First-principles data

G0W0@HSE06 run on InMoO3 (space group R-3), start: HSE06 finished: HSE06+G0W0 band gap = 2.36 eV, minimum direct quasiparticle gap within a single spin channel (G_0W_0, HSE06 starting point) = 2.52 eV, splitting between majority- and minority-spin conduction band edges in HSE06-based G0W0 = 0.00 eV, valence band edge spin splitting (HSE06+G0W0) = 0.00 eV
DFT (r2SCAN) run on thortveitite (Sc2Si2O7) (space group C2/m) finished: lattice parameter a = 6.524 Å, b-axis length = 8.520 Å, unit-cell edge length c = 4.694 Å, β angle of the conventional unit cell = 102.7 °; vs experiment: a = 6.503, b = 8.498, c = 4.682 Å (structure refinement, on the paper's own axes)
DFT (r2SCAN) run on Sc8Hf2Zr (space group C2/m) finished: average QTAIM atomic volume of Sc = 19.2 Å³, average QTAIM atomic volume of Hf = 39.4 Å³, average QTAIM atomic volume of Zr = 32.9 Å³
HSE06 + SOC run on AlP/ZnS on AlP(110) finished: band offset VBM(AlP) − VBM(ZnS) = 0.607 eV, calculated energy gap of AlP = 2.25 eV, calculated energy gap of ZnS = 3.18 eV
DFT (r2SCAN) run on Hf2Ru3Sb2 (space group R3m) finished: band-gap shift per unit pressure = 7.0 meV/GPa, calculated volume deformation potential of the band gap aV = -1.32 eV, modulus of hydrostatic compression = 188 GPa
r2SCAN+SOC run on Cs2SnCl2At2 (space group I4/mmm), point defect Br_Cl, 1 in every 10 substituted (remark: doubtful: it includes the strain energy of another functional's geometry) finished: ΔE_sub = 0.32 eV
r2SCAN+U run on CdMn2O4 (cadmium manganite) (space group I4_1/amd), for T = 300 K finished: lattice contribution to the thermal conductivity = 8.7 W/mK, κ_lat without phonon-isotope scattering = 8.8 W/mK, κL at 100 nm grain size = 6.3 W/mK, lattice thermal diffusivity αL = 3.3 mm²/s, volumetric heat capacity at constant volume = 2.69 MJ/(m³ K), anharmonic phonon linewidth as a percentage of phonon frequency (weighted by heat capacity) = 1.9
BLYP+D3(BJ) run on LaAuSb (space group P6_3/mmc), point defect Pb_Sb, 1 in every 12 substituted (remark: doubtful: it includes the strain energy of another functional's geometry) finished: ΔE_sub = 1.01 eV
DFT (r2SCAN) run on BaSr2TeO6 (space group R-3) finished: average electron effective mass = 0.47 mₑ
DFT (r2SCAN) run on Fe4Rh3Pd (space group P4/mmm) finished: average QTAIM atomic volume of Fe = 10.5 Å³, average QTAIM atomic volume of Rh = 16.7 Å³, average QTAIM atomic volume of Pd = 16.3 Å³
r2SCAN+rVV10 run on Ca6PdBi2 (space group P-62m) finished: density ρ = 4.59 g/cc
r2SCAN+rVV10 run on C14H10CdO6 (space group P2/c) finished: ΔE_hull = 184 meV/atom, cohesive energy = 5.25 eV/atom, density ρ = 2.08 g/cc
r2SCAN+U run on Y2MgVO6 (space group R-3) finished: Curie temperature = 19 K, T_MFA = 25 K, Curie-Weiss temperature θCW = 25 K, magnon energy bandwidth = 20 meV, magnon stiffness = 59 meV Å², exchange stiffness A = 0.21 pJ/m
r2SCAN+rVV10 with HSE06 band edges run on perovskite GdScO3 (100) contacted by δ-NbN (100) (remark: this method failed a lab check: a barrier's change between two metals on one substrate; 4f levels left out) finished: n-SBH = 2.21 eV, p-SBH = 4.08 eV
HSE06 + SOC run on In2Se5 (space group Cc), electron transport finished: highest power factor normalised by the relaxation time at 300 K = 4.0 ×10¹⁰ W/(m K² s), highest power factor normalised by the relaxation time at 600 K = 11 ×10¹⁰ W/(m K² s), highest power factor normalised by the relaxation time at 900 K = 18 ×10¹⁰ W/(m K² s)
r2SCAN+U run on Sr3Fe2O5Cl2 (space group I4/mmm) finished: lattice vibrational free energy at 50 K = 48 meV/atom, lattice vibrational free energy at 100 K = 45 meV/atom, lattice vibrational free energy at 200 K = 32 meV/atom, lattice vibrational free energy at 298 K = 9 meV/atom, lattice vibrational free energy at 600 K = -100 meV/atom, lattice vibrational free energy at 1000 K = -303 meV/atom